Calculated properties

CoSi (Pnma, No. 62)
functional: DFT (r2SCAN)
remark: With all its spins parallel, the crystal lies 31 meV per spin above this order in r2SCAN, which is far less than in the model. So its spins don't follow the model, and none of these values can be relied on
T<sub>N</sub>: 349 K
T<sub>ord</sub> (mean field): 531 K
asymptotic Curie temperature: -158 K
magnon energy bandwidth: 788 meV
maximum magnon velocity: 190 km/s

NiPSe<sub>3</sub> (R-3, No. 148)
functional: DFT (r2SCAN)
T<sub>N</sub>: 118 K
T<sub>ord</sub> (mean field): 218 K
asymptotic Curie temperature: -155 K
maximum magnon velocity: 45 km/s
measured: NiPSe3 (C2/m): Néel temperature 206 K (by neutron scattering)

Fe<sub>2</sub>Tl<sub>3</sub>NaCl<sub>8</sub> (C2, No. 5)
functional: r²SCAN+U+rVV10
T<sub>N</sub>: 4.1 K
T<sub>ord</sub> (mean field): 8.0 K
asymptotic Curie temperature: -9.9 K
magnon energy bandwidth: 1.1 meV
maximum magnon velocity: 0.64 km/s
lowest magnon velocity: 0.17 km/s